## Mn2Pd5Ga (Pbam)
DFT-r2SCAN results
computed band gap: 0.00 eV

## Mg2CdZnO4 (Cmmm)
DFT-r2SCAN results
enthalpy of formation: -2.14 eV/atom

## CuZr₄Ge (I422)
DFT-r2SCAN results
electronic DOS at the Fermi energy: 1.22 per eV per atom

## Bi₃Sb₂Te₂ (C2/m)
r2SCAN+rVV10 results
(ρλ)_max (worst transport axis): 103 ×10⁻¹⁶ Ω m²

## amorphous SiO2, P on O's site, mean over sites
DFT-HSE06 results
remark: this method failed its lab check; a learned potential made the glass; HSE06 spreads holes too much in silica
effective Hubbard U in charge state 0: 2.26 eV

## ordered GaTe₀.₅Se₀.₅ (P6₃mc), substitutional Sb on the Te site (SbTe), +0.8% biaxial strain in the (0001) plane, 1/8 doping
DFT (LDA) results
remark: doubtful: it includes the strain energy of another functional's geometry
substitution energy: 1.14 eV

## TiNbGe (P4/nmm)
DFT-r2SCAN results
perceptual lightness L*: 76
color coordinate a*: 2
CIE b*: -2
C*: 3

## CuCo₂Ba (Cm)
HISS results
computed band gap: 0.00 eV

## YCa₂SbO₆ (R3)
DFT-r2SCAN results
electronic dielectric constant: 3.64
ε_ionic: 10.0
refractive index: 1.91
n_max − n_min: 0.026
reflectance in the transparent region below the gap: 0.098
high-frequency polarizability α∞: 15.0 Å³ per formula unit

## PdHf₃N (Cmcm)
DFT-r2SCAN results
number of electrons in occupied 5d states per Hf atom: 2.8
hafnium 5d band centre (filled states only, Fermi level at zero): -2.48 eV
number of electrons in occupied 4d states per Pd atom: 9.1
palladium 4d band centre (filled states only, Fermi level at zero): -4.09 eV
number of electrons in occupied 2p states per N atom: 4.1
nitrogen 2p band centre (filled states only, Fermi level at zero): -5.29 eV

## MgCaBaSb₂ (Cmc2₁), at a temperature of 300 K
r2SCAN+rVV10 results
cutoff frequency for 50% of the phonon heat transport in 100 nm grains: 52 1/cm
cutoff frequency for 90% of the phonon heat transport in 100 nm grains: 102 1/cm

## Ga₂CuSe₃Br (Cm)
r2SCAN+rVV10 shifted to the HSE06 gap results
zero-frequency electronic refractive index: 2.52
electronic dielectric constant: 6.37
RI at 589 nm: 2.79
Δn (long-wavelength limit): 0.064
birefringence (λ = 589 nm): 0.132
direct absorption edge (α = 1 μm⁻¹): 1.97 eV

## Hf2Zr2C (P-3m1)
HSE12s results
computed band gap: 0.00 eV

## PtLaSb (F4̄3m)
r2SCAN+rVV10 results
convex hull distance ΔE_hull: 55 meV atom⁻¹
atomisation energy per atom: 5.65 eV/atom
theoretical density: 9.59 g/cm³
formation energy per atom including spin-orbit coupling: -1.247 eV/atom

## GaPt₂Y₂ (Immm)
DFT-r2SCAN results
perceptual lightness L*: 77
color coordinate a*: 0.00
CIE b*: 16
C*: 16

## W₃Mg₂O₈ (P6₃mc), temperature: 300, mass of: Mg, mass: 65.4
Boltzmann equation in r2SCAN+U, with Mg's mass set to 65.4 results
average lattice thermal conductivity at 300 K (BTE, r2SCAN+U) with the atomic mass of one element changed: 17.58 W/(m·K)
largest principal value of the r2SCAN+U BTE lattice thermal conductivity tensor at 300 K after mass substitution on one element: 21.26 W/(m·K)
minimum over directions of the lattice thermal conductivity κl at 300 K from r2SCAN+U Boltzmann transport with mass substitution on one element: 10.23 W/(m·K)
κL,max/κL,min at 300 K with the mass of one element modified (r²SCAN+U, BTE): 2.08
average κL without isotope scattering at 300 K (r2SCAN+U BTE, one element's mass changed): 18.00 W/(m·K)
average frequency-normalised phonon broadening at 300 K from Boltzmann transport in r2SCAN+U with a modified mass for one element: 0.83 %

## ScAc₂Tl₃Se₆ (C2/m)
r2SCAN+rVV10 results
number of electrons in occupied 6s states per Tl atom: 1.9
occupied Tl 6s band center relative to the valence band maximum: -4.72 eV
number of electrons in occupied 6p states per Tl atom: 0.9
number of electrons in occupied 3d states per Sc atom: 1.6
number of electrons in occupied 6d states per Ac atom: 1.8
number of electrons in occupied 5f states per Ac atom: 0.4

## Li2AgRhF8 (Cmmm)
DFT-r2SCAN results
mean Ag spin magnetic moment including the spin polarization it induces: 1 μB
mean Rh spin magnetic moment including the spin polarization it induces: 1 μB

## Sn₃PtLa₂ (Cm)
DFT-r2SCAN results
La 5d contribution to N(EF) in states per eV per La atom: 0.49
La 4f contribution to N(EF) in states per eV per La atom: 0.066
Pt 5d contribution to N(EF) in states per eV per Pt atom: 0.15
Sn 5s contribution to N(EF) in states per eV per Sn atom: 0.025
Sn 5p contribution to N(EF) in states per eV per Sn atom: 0.23

## NiAg₂Cs₃Cl₉ (P3̄m1)
r2SCAN+U+rVV10 results
enthalpy of formation: -1.40 eV/atom

## Cu₂NiPd₉ (P4/mmm)
DFT-PBEsol results
theoretical density: 11.52 g/cm³
average distance from each atom to its closest neighbor: 2.683 Å
a-axis length: 3.805 Å
lattice parameter c: 11.39 Å
Cu-site bond length averaged over the 12 nearest neighbours: 2.692 Å

## Bi2NiO6 (P42/mnm)
Boltzmann equation in r2SCAN+U results
remark: without scattering by spins
lattice thermal conductivity anisotropy κ_max/κ_min at 300 K (r2SCAN+U, BTE): 1.05
κ_lat along the lowest-conductivity axis (T = 300 K, BTE, r²SCAN+U): 10.69 W/(m·K)
average lattice thermal conductivity at 300 K from the Boltzmann transport equation with r2SCAN+U: 10.86 W/(m·K)

## Rb5InPb8 (R-3m), electrons
r2SCAN + SOC results
remark: The undoped crystal's own electrons and holes change the coefficient by 10 μV/K or more up to 10¹⁹ per cm³ at 600 K and up to 10²⁰ at 900 K, and the second set's often at heavier doping and lower temperature too. Those values hang on the gap, and on giving electrons and holes the same relaxation time. r2SCAN usually makes a gap too narrow. HSE06 gives these bands a gap of 0.50 eV
highest power factor normalised by the relaxation time at 300 K: 20 ×10¹⁰ W/(m K² s)
highest power factor normalised by the relaxation time at 600 K: 33 ×10¹⁰ W/(m K² s)
highest power factor normalised by the relaxation time at 900 K: 37 ×10¹⁰ W/(m K² s)

## GaAuO₂ (P6₃/mmc)
DFT-r2SCAN results
average atomic basin volume of gold from Bader analysis: 18.9 Å³
average atomic basin volume of gallium from Bader analysis: 7.1 Å³
average atomic basin volume of oxygen from Bader analysis: 11.1 Å³

## SnCu₂TeS₂ (Cmc2₁)
DFT-r2SCAN results
bulk modulus K: 64 GPa

## GdIrSi (Pnma)
DFT-r2SCAN results
shear modulus: 67.3 GPa
E: 174 GPa
Poisson's ratio: 0.29
theoretical density: 11.5 g/cm³
bulk modulus: 139 GPa
universal anisotropy index A^U: 1.3

## Ba2SrYO4 (P2/m)
DFT-r2SCAN results
unscreened free-electron (Drude) plasma energy: 3.55 eV
lowest unscreened intraband plasma energy over electric-field directions: 2.59 eV
energy of the lowest-lying plasmon: 2.11 eV
transparency window width above the plasmon energy: 2.80 eV
solar absorptance αs (opaque): 58 %
fraction of daylight transmitted by a 10-nm-thick film: 90 %

## La4CoCu3 (Pmm2)
DFT-r2SCAN results
(ρλ)_max (worst transport axis): 27.6 ×10⁻¹⁶ Ω m²
current spin polarization: -4 %

## ZnCsAs (P6̄m2)
r2SCAN + SOC results
hole-band spin splitting: 0.00 meV
spin splitting of the conduction band: 0.00 meV

## spinel CdCr2Se4 (Fd-3m)
PBE+U results
a-axis length: 10.949 Å
measured: a = 10.74 Å (cubic spinel, 300 K, X-ray diffraction)

## Cu₃RhMg₂ (R3̄m)
DFT-r2SCAN results
(ρλ)_max (worst transport axis): 12.7 ×10⁻¹⁶ Ω m²

## GaZn₄Cu₅ (P4/mmm)
DFT-r2SCAN results
Cu 3d contribution to N(EF) in states per eV per Cu atom: 0.065
Zn 3d contribution to N(EF) in states per eV per Zn atom: 0.006
Ga 4s contribution to N(EF) in states per eV per Ga atom: 0.13
Ga 4p contribution to N(EF) in states per eV per Ga atom: 0.23